DFT results

formula & space group & system & method & remark & result & measured \\
\hline
Ga$_{5}$Fe$_{11}$Mn$_{4}$ & No. 83 & - & r2SCAN meta-GGA & - & net spin moment 2.0 μB per atom & - \\
AlAg$_{2}$Li & No. 225 & - & isotropic Eliashberg theory in r2SCAN & - & isotropic Migdal–Eliashberg critical temperature 0.0 K & - \\
NiPtO4 & P2/m & - & r2SCAN+rVV10 & - & calculated direct band gap 0.72 eV & - \\
Ta3Ni4Si4 & Immm & - & DFT (PBE) & - & density 10.10 g/cm³; energy above the convex hull of competing phases 73 meV/atom; E$_{coh}$ per atom 6.19 eV per atom; Fermi-level density of states 0.81 per eV per atom & - \\
Ge$_{2}$AsTe & No. 166 & - & r2SCAN+rVV10 & - & density 5.69 g/cm³; E$_{coh}$ per atom 3.44 eV per atom; Fermi-level density of states 0.074 per eV per atom & - \\
CaSbO$_{2}$I & No. 107 & - & r2SCAN meta-GGA & - & density 5.16 g/cm³; energy above the convex hull of competing phases 39 meV/atom; E$_{coh}$ per atom 4.30 eV per atom & - \\
Mg2GeSiO6 & R3 & - & mBJ & - & calculated E$_{g}$^dir 6.760 eV & - \\
InP (indium phosphide) & - & -1.5% isotropic strain within the (001) plane & DFT (PBEsol) & - & lowest optical phonon frequency at Γ (imaginary shown as negative) 299.0 cm⁻¹; directionally averaged lattice thermal conductivity κ$_{L}$ at 300 K 64.66 W m⁻¹ K⁻¹; in-plane (⊥ c) lattice thermal conductivity at 300 K 63.18 W m⁻¹ K⁻¹; κ$_{L}$,c(300 K) 67.63 W m⁻¹ K⁻¹; direction-averaged lattice contribution to the thermal conductivity at 300 K with every element isotopically pure 65.41 W m⁻¹ K⁻¹ & unstrained InP (zincblende, F-43m): thermal conductivity 0.7 W/(cm K), or 70 W/(m K) (300 K), thermal conductivity 70 W/(m K) (298 K) \\
Sc4Be3Ge4 & Pmm2 & - & r2SCAN meta-GGA & - & density 4.55 g/cm³; energy above the convex hull of competing phases 65 meV/atom; E$_{coh}$ per atom 4.55 eV per atom; Fermi-level density of states 0.47 per eV per atom & - \\
Cs$_{2}$N$_{3}$Cl & No. 139 & - & r2SCAN meta-GGA & - & ω$_{max}$(Γ) without LO-TO splitting 2111 cm⁻¹; Raman shift of the strongest line from 120 to 400 cm⁻¹ 153 cm⁻¹; differential Raman cross-section per unit volume of the most intense peak between 120 and 400 cm⁻¹ 557.4 10⁻⁹ per cm and steradian; Raman efficiency summed over all non-longitudinal modes between 120 and 400 cm⁻¹ 557.4 10⁻⁹ per cm and steradian; area of the dominant Raman band in the 120–400 cm⁻¹ window normalised to the whole-spectrum area 68 % & - \\
GaPd$_{2}$LiO$_{6}$ & No. 15 & - & r2SCAN meta-GGA & - & calculated direct band gap 2.07 eV & - \\
niobium indium carbide MAX phase & No. 194 & - & r2SCAN meta-GGA & - & intrinsic resistivity at 300 K 24 micro-ohm cm & - \\
NiGe$_{2}$Te$_{2}$Se$_{2}$ & No. 166 & - & r2SCAN meta-GGA & - & largest atomic magnetic moment 0.21 μB; volume magnetization μ$_{0M}$ 0.02 T; Fermi-level spin polarization magnitude 59 %; E(lowest non-FM order) − E(FM) -0.2 meV per magnetic atom & - \\
rock-salt RbI & Fm-3m & at 1 GPa & DFT (PBEsol) & doubtful & isotropically averaged linear thermal expansion coefficient (TEC) at 300 K 27.87 ×10⁻⁶ K⁻¹; Grüneisen parameter at 300 K 1.471 & RbI (NaCl structure, Fm-3m) at ambient pressure: linear thermal expansion coefficient 39.7 10⁻⁶/K (298 K, X-ray camera), Grüneisen parameter 1.51 (298 K, thermal expansion data) \\
CdOsCs$_{2}$H$_{6}$ & No. 225 & - & r2SCAN meta-GGA & - & ΔH$_{f}$ 0.0 eV per atom & - \\
Na2MgGeO4 & C2221 & - & r2SCAN meta-GGA & - & ΔH$_{f}$ -2.2 eV per atom & - \\
NiSc & No. 221 & at 12 GPa & r2SCAN+rVV10 & - & DOS near E$_{F}$ (about ±0.2 eV) 0.571 states/eV per atom; mean Fermi velocity ⟨v$_{F}$⟩ 6.811 10⁵ m/s & - \\
MoZrS$_{4}$ & No. 8 & 2D form, 1L & PBE+D3(BJ) & - & cleaving energy 0.5 J m-2 & - \\
AlBAs2 & R3m & -0.8% biaxial strain in the (0001) plane & HSE06 hybrid DFT & - & calculated E$_{g}$^dir 1.407 eV & - \\
niccolite (nickel arsenide) & - & - & DFT (PBEsol) & - & elastic modulus C$_{13}$ 113.2 GPa; elastic modulus C$_{33}$ 242.3 GPa; elastic modulus C$_{44}$ 65.08 GPa; isotropic Poisson ratio (VRH) 0.345; aggregate compressional wave velocity V$_{P}$ 5.319 km s⁻¹; transverse elastic wave velocity in the polycrystal 2.589 km s⁻¹ & - \\
CrAlO$_{4}$ & No. 63 & - & r2SCAN+U & - & largest atomic magnetic moment 0.76 μB; volume magnetization μ$_{0M}$ 0.00 T; E(lowest non-FM order) − E(FM) -2 meV per magnetic atom & - \\
BiAcTe & No. 139 & - & r2SCAN meta-GGA & - & energy width of the hyperbolic regime 1.48 eV; metric chroma (C*) 12; color coordinate L* 54; CIELAB red–green component 8; CIELAB yellow-blue coordinate b* -9; minimum ħω_p over polarizations 0.38 eV & - \\
Pt$_{5}$La & No. 191 & - & WC & - & DOS near E$_{F}$ (about ±0.4 eV) 0.695 states/eV per atom & - \\
PdCa$_{2}$Sb & No. 225 & - & r2SCAN+rVV10 & - & atomic volume 24 Å³ per atom & - \\
MoO3 & Pm & - & r2SCAN+rVV10 & - & atomic volume 13 Å³ per atom & MoO3 (Pnma): volume 12.68 Å³/atom (diffraction) \\
Na3OI & Pm-3m & - & r2SCAN meta-GGA & - & calculated band gap 2.8 eV & - \\
Hf$_{2}$TaN$_{3}$ & No. 187 & cell parameters taken from TaNb$_{2}$N$_{3}$ & r2SCAN meta-GGA & - & DOS near E$_{F}$ (about ±0.2 eV) 0.524 states/eV per atom & - \\
Al$_{2}$Cu$_{2}$HTe$_{4}$ & No. 1 & - & r2SCAN meta-GGA & - & density 4.97 g/cm³; E$_{coh}$ per atom 3.15 eV per atom; Fermi-level density of states 0.33 per eV per atom & - \\
Co$_{3}$KTeO$_{8}$ & No. 166 & spin-restricted & r2SCAN+U & - & calculated direct band gap 2.15 eV & - \\
Nb$_{2}$TiCN$_{2}$ & No. 187 & - & SevenNet-0 (machine-learned potential) & - & elastic modulus C$_{44}$ 90.48 GPa; isotropic Poisson ratio (VRH) 0.309; aggregate compressional wave velocity V$_{P}$ 8.174 km s⁻¹; transverse elastic wave velocity in the polycrystal 4.297 km s⁻¹; Debye characteristic temperature from elastic data 643.9 K & - \\
2H-tin disulfide & No. 164 & at a (0001) biaxial strain of -1.2% & PBE+D3(BJ) & - & a 3.623 angstrom; lattice parameter c 5.859 angstrom & unstrained SnS2 (trigonal, P-3m1): a = 3.64, c = 5.87 Å \\
CsSbF4 & Pmmn & - & the Bethe-Salpeter equation (on r2SCAN's bands) & - & E$_{b}$^BSE (lowest singlet exciton) 2.518 eV; energy offset ΔE of the lowest optically bright exciton from the lowest singlet state 0.000 meV; energy difference ΔE between the first non-dark singlet state and the lowest singlet state 0.000 meV; total oscillator strength density of the lowest-lying bright exciton 1.24 per nm³; oscillator strength f of the lowest-energy bright exciton, maximized over light polarization 3.7 per nm³; exciton singlet–triplet splitting 1701.4 meV & - \\